DFT results

## ordered SnTe<sub>0.2</sub>S<sub>0.8</sub> (space group C2/m, monoclinic)
HSE06 + spin-orbit coupling results
intrinsic σ/τ at 600 K: 3.8 ×10¹⁸ per Ω m s
intrinsic σ/τ at 900 K: 7.5 ×10¹⁸ per Ω m s

## WMnFeAl (space group F-43m, cubic)
DFT-PBEsol results
bulk modulus K: 265 GPa

## SrSF (space group Cmce)
r2SCAN shifted to the HSE06 gap results
absorption threshold for vertical transitions at α = 1 μm⁻¹: 3.56 eV
computed E<sub>onset</sub> − E<sub>g</sub>: 0.84 eV
absorption threshold for vertical transitions at α = 10 μm⁻¹: 5.68 eV
coefficient of direct absorption for 589 nm light: 0.00 per μm
ideal solar conversion efficiency of a 0.5 micron thick PV cell without phonon-assisted absorption: 0.9 %

## melt-quenched amorphous Ti<sub>19</sub>Ta<sub>7.7</sub>Pb<sub>4</sub>Si<sub>2.7</sub>O<sub>66.6</sub>
r2SCAN+rVV10 results
remark: a learned potential made the glass
mass density: 5.623 g/cc
elastic modulus: 99.443 GPa
mean number of nearest neighbours around a cation: 5.586
average bond length d<sub>avg</sub>: 2.018 Å
formation energy relative to the pure elements: -3.058 eV/atom

## CaGa<sub>2</sub>As<sub>2</sub> (space group P6<sub>3</sub>/mmc, hexagonal), electrons
r2SCAN + spin-orbit coupling results
remark: The undoped crystal's own electrons and holes change the coefficient by 10 μV/K or more up to 10¹⁹ per cm³ at 600 K and up to 10¹⁹ at 900 K, and the second set's often at heavier doping and lower temperature too. Those values hang on the gap, and on giving electrons and holes the same relaxation time. r2SCAN usually makes a gap too narrow. HSE06 gives these bands a gap of 0.47 eV
thermopower S with 1e+18 carriers/cm³ at 900 K: -23 μV K⁻¹
thermopower S with 1e+19 carriers/cm³ at 900 K: -206 μV K⁻¹
thermopower S with 1e+20 carriers/cm³ at 900 K: -240 μV K⁻¹
thermopower S with 1e+21 carriers/cm³ at 900 K: -120 μV K⁻¹

## MgV<sub>4</sub>O<sub>10</sub> (space group Pm, monoclinic)
r2SCAN+U shifted to the HSE06 gap results
589 nm refractive index for polarization 21° off the c-axis: 2.29
refractive index at 589 nm in a direction 3° from the b axis: 2.35
refractive index at 589 nm for light polarized at 19° to a: 2.59

## 2D heterostructure MoTeS/PtTe<sub>2</sub>
r2SCAN+rVV10 with HSE06 band edges results
remark: unreliable, as it has next to no gap; this method failed a lab check: barrier for holes
VBO (PtTe<sub>2</sub> − MoTeS): 1.409 eV

## LaBi<sub>2</sub>O<sub>4</sub>I (space group P4/mmm, tetragonal)
DFT-r2SCAN results
formation energy: -2.1 eV/atom

## Co<sub>3</sub>PtNi<sub>2</sub> (space group I4<sub>1</sub>/amd, tetragonal)
PET-OMat-S (machine-learned potential) results
remark: without LO-TO splitting
highest optical phonon frequency at Γ: 259 cm^-1

## B2 ScCu (space group Pm-3m, cubic), (110) slab
DFT-r2SCAN results
remark: on (110), N next to Sc, H to Cu and Sc
ΔE‡_diss(NH<sub>3</sub>*, r²SCAN): 0.67 eV
dissociative chemisorption energy of NH<sub>3</sub> with fragments on neighbouring sites at the r²SCAN level: -2.45 eV
r2SCAN transition-state energy for NH<sub>3</sub> dissociation: -0.338 eV

## C<sub>6</sub>H<sub>10</sub>Cl<sub>4</sub>N<sub>4</sub>Pt (space group P-1, triclinic), under 1 GPa pressure
HSE06+D3 results
lattice constant a: 6.950 Å
cell length b: 6.957 Å
unit-cell edge length c: 7.152 Å
ρ: 2.643 g/cc
average nearest-neighbor distance ⟨d<sub>NN</sub>⟩: 1.272 Å
minimum first-shell distance around Cl: 2.066 Å
expt.: C6H10Cl4N4Pt (P-1): a = 7.022 Å (293 K, powder X-ray diffraction, on the paper's own axes)

## CdZn4Te5 (space group I-4m2)
DFT-r2SCAN results
cell volume per atom: 30 A^3/atom